| Formula | Space group | Method | Result | lab value |
|---|---|---|---|---|
| rock-salt VC | Fm-3m | PET-OMAD-S (machine-learned potential) | mean coefficient of linear thermal expansion at T = 300 K 7.523 ppm/K; mean Gruneisen parameter ⟨γ⟩ (300 K) 1.900; Cp at 300 K 35.84 J/(mol K); standard entropy at 298.15 K 32.56 J/(mol K) | linear thermal expansion coefficient = 7.2 10⁻⁶/K (cubic face-centered, 293 to 2073 K), heat capacity = 32.2 J/(mol K) (293 K), standard entropy = 27.6 J/(mol K) (298 K) |
| WPtNi | P4/nmm | PBEsol+DMFT | γel 12.864 mJ/(mol K²) | - |
| Ca2Cu3Al2 | C2/m, monoclinic | r²SCAN | E_above_hull 74 meV per atom; cohesive energy 3.50 eV per atom; total density of states (TDOS) at EF 0.44 per eV per atom; bare Sommerfeld coefficient 7.28 mJ/(mol K²); theoretical density 3.93 g/cm3 | - |
| Ni2PdS4 | Cmmm, orthorhombic | PBEsol+DMFT | γel 11.732 mJ/(mol K²) | - |
| Rb2(NH3)2C2 | C2/m, monoclinic | r²SCAN | molar heat capacity at constant volume at 50 K 58 J/(mol K); molar heat capacity at constant volume at 100 K 103 J/(mol K); molar heat capacity at constant volume at 200 K 142 J/(mol K); molar heat capacity at constant volume at 298 K 163 J/(mol K); molar heat capacity at constant volume at 600 K 203 J/(mol K); molar heat capacity at constant volume at 1000 K 236 J/(mol K) | - |
| CaLaSn4 | Cmcm | r²SCAN | E_above_hull 81 meV per atom; cohesive energy 3.73 eV per atom; total density of states (TDOS) at EF 0.51 per eV per atom; bare Sommerfeld coefficient 7.20 mJ/(mol K²); theoretical density 6.14 g/cm3; formation energy with SOC -0.557 eV per atom | - |
| aluminum orthoniobate (AlNbO4) | Pbcn, orthorhombic | r²SCAN | molar heat capacity at constant volume at 50 K 6.6 J/(mol K); molar heat capacity at constant volume at 100 K 28.2 J/(mol K); molar heat capacity at constant volume at 200 K 76.2 J/(mol K); molar heat capacity at constant volume at 298 K 105.0 J/(mol K); molar heat capacity at constant volume at 600 K 135.6 J/(mol K); molar heat capacity at constant volume at 1000 K 144.0 J/(mol K) | AlNbO4 (C2/m): heat capacity = 98.88 J/(mol K) (polycrystal, 273 K, DSC) |
| Ba6BiTe2I3 | C2/m, monoclinic | r²SCAN+rVV10 | E_above_hull 0.0 meV per atom; cohesive energy 3.89 eV per atom; total density of states (TDOS) at EF 0.38 per eV per atom; bare Sommerfeld coefficient 10.8 mJ/(mol K²); theoretical density 5.33 g/cm3; formation energy with SOC -1.776 eV per atom | - |
| Sr6Mg23Cd | Fm-3m | r²SCAN, harmonic | high-to-low edge ratio of the lowest-lying vibrational band gap at the r2SCAN level (1 if no gap opens) 1; zero-point vibrational energy (ZPVE) from the r2SCAN meta-GGA 27.8 meV per atom; harmonic vibrational entropy at 298 K from r2SCAN 1092 J/(mol K) | - |
| wurtzite beryllium telluride (BeTe) | - | PET-OMAD-S (machine-learned potential) | mean coefficient of linear thermal expansion at T = 300 K 6.882 ppm/K; mean Gruneisen parameter ⟨γ⟩ (300 K) 0.790; Cp at 300 K 41.32 J/(mol K); standard entropy at 298.15 K 52.80 J/(mol K) | BeTe (zinc blende, F-43m): linear thermal expansion coefficient = 7.66 10⁻⁶/K (300 K) |
| Rh3Pd2Ga3 | Immm | r²SCAN | E_above_hull 44 meV per atom; cohesive energy 4.69 eV per atom; total density of states (TDOS) at EF 0.64 per eV per atom; bare Sommerfeld coefficient 12.08 mJ/(mol K²); theoretical density 10.85 g/cm3 | - |
| Hf3NiRh2InAl2 | Amm2, orthorhombic | r²SCAN | E_above_hull 11 meV per atom; cohesive energy 5.68 eV per atom; total density of states (TDOS) at EF 0.47 per eV per atom; bare Sommerfeld coefficient 9.99 mJ/(mol K²); theoretical density 10.57 g/cm3; formation energy with SOC -0.773 eV per atom | - |